First-principles data

We ran r²SCAN+U on Rb2LiCrF6 (Fm-3m) and found that its density is 4.20 g/cm³.
When LiCaVO4 (P1) is calculated with r2SCAN, the density is 3.12 g/cm³ and the cohesive energy is 5.69 eV/atom.
We ran r²SCAN+U+rVV10 on VF2 (Pbca) and found that its magnetic moment is 0.00 μB per atom.
We ran r2SCAN on RbKO (P4/nmm) and found that its magnetic moment is 0.00 μB per atom.
When Sc2AlC2 (I4/mmm) is calculated with PET-OMAD-S (machine-learned potential), the volume is 13.5 Å³ per atom.
We ran r²SCAN+U on CsTiO2 (I-42d) and found that its largest atomic moment is 0.59 μB, its magnetisation is 0.00 T and its lead of parallel spins over the best other order is -4.7 meV per magnetic atom.
When CuS (Pm-3m) is calculated with PBE, the density is 5.53 g/cm³, the energy above competing phases is 589 meV/atom, the cohesive energy is 2.90 eV/atom and the states at Fermi level is 0.74 per eV per atom. Experimentally, CuS (P63/mmc) has a cohesive energy of 670.2 kJ/mol, or 3.473 eV per atom (standard enthalpy of atomisation at 298 K). Experimentally, CuS (covellite, P63/mmc) has a density of 4.682 g/cm³ (298 K, X-ray density).
When Sm2S2IBr (Pc) is calculated with PBE (remark: 4f moments left out), the magnetic moment is 0.00 μB per atom.
We ran r²SCAN+D4 on TiBr2F2 (I4/mmm) and found that its volume is 22.9 Å³ per atom.
When a nanosheet of In2GaSeS3 (P3m1) (2-layer) is calculated with r²SCAN+D3(BJ), the cleavage energy is 0.29 J/m².
We ran PBE on PdNi2 (I4/mmm) and found that its elastic constant C12 is 112.0 GPa, its elastic constant C13 is 158.7 GPa, its elastic constant C33 is 220.3 GPa, its elastic constant C44 is 110.3 GPa, its largest spin moment on one atom is 0.717 μB and its Poisson's ratio (Hill average) is 0.325.
When Na2CaCu3O6 (P-1) is calculated with r2SCAN, the density is 4.40 g/cm³ and the cohesive energy is 4.17 eV/atom.
When WReTe4 (P-6m2) (at 0.5 GPa) is calculated with HSE06, the calculated band gap is 0.00 eV.
When Cs3LuBr6 (P21/c) is calculated with PBE, the formation energy is -1.87 eV per atom.
We ran PBE on GeSnO3 (Amm2) (constrained to the GeTiO3 lattice) and found that its lowest optical phonon at the zone centre (negative if imaginary) is -203.6 cm⁻¹.
We ran r²SCAN+rVV10 on Cs2PtBi2 (Cmmm) (no spin) and found that its density is 7.39 g/cm³, its cohesive energy is 2.93 eV/atom and its states at Fermi level is 0.844 per eV per atom.
We ran r2SCAN on TiCrAs2 (P-3m1) and found that its volume is 17.1 Å³ per atom.
When ZrSiC2 (P3m1) is calculated with PET-OMat-S (machine-learned potential), the formation energy is -0.02 eV per atom.
When Ba2PdTeO6 (Fm-3m) is calculated with r2SCAN, the volume is 14.2 Å³ per atom.
When galena (PbS) (Fm-3m) is calculated with PBEsol (remark: without LO-TO splitting), the highest zone-center phonon is 69 cm⁻¹. In the lab, it shows a highest zone-centre phonon of 65.04 cm⁻¹ (300 K, zone-centre TO phonon).
We ran r²SCAN+rVV10 on TlAgCd2Se4 (Cm) and found that its formation energy is -0.45 eV per atom.
We ran PBEsol on TaZrC2 (P4/mmm) and found that its formation energy is -0.82 eV per atom.
When CuHg2AsSe4 (Cm) is calculated with r2SCAN, the density is 6.64 g/cm³, the energy above competing phases is 24 meV/atom and the cohesive energy is 2.42 eV/atom.
We ran a hybrid's calculation of manganese's light (HSE06 ΔSCF on r²SCAN+U's structure, scaled to measurement) on spinel CdAl2O4 (Fd-3m) and found that its energy of Mn²⁺'s emission is 2.40 eV.
We ran VASP (PBE, half hole) on H2N–Si–Si(O)–Cl dimers and found that its O 1s shift is -1.54 eV and its Si 2p shift of the left atom is 0.44 eV.
When VCo5Pt2 (Amm2) is calculated with r2SCAN, the formation energy is -0.20 eV per atom.
We ran HSEsol on Rb2PdI6 (I4/m) and found that its calculated least direct gap is 0.94 eV, its density is 5.04 g/cm³ and its energy above competing phases is 18 meV/atom.
When K2S3O10 (C2) is calculated with HSE06, the calculated band gap is 6.90 eV.
When BaMgCdAs2 (I-4m2) is calculated with r²SCAN+rVV10, the calculated least direct gap is 0.76 eV.
When zinc-blende ZnO (under uniaxial strain of -4.5% in the [111] direction, other dimensions fixed) is calculated with SCAN, the energy relative to the unstrained cell is 19.54 meV/atom and the uniaxial stress, positive in tension is -11.21 GPa.
We ran r2SCAN on ilmenite-type NiMnO3 (R-3) and found that its density is 5.78 g/cm³, its energy above competing phases is -54 meV/atom and its cohesive energy is 5.03 eV/atom.
When WFeSi (Pnma) (without spin polarization) is calculated with r2SCAN, the volume is 12.4 Å³ per atom.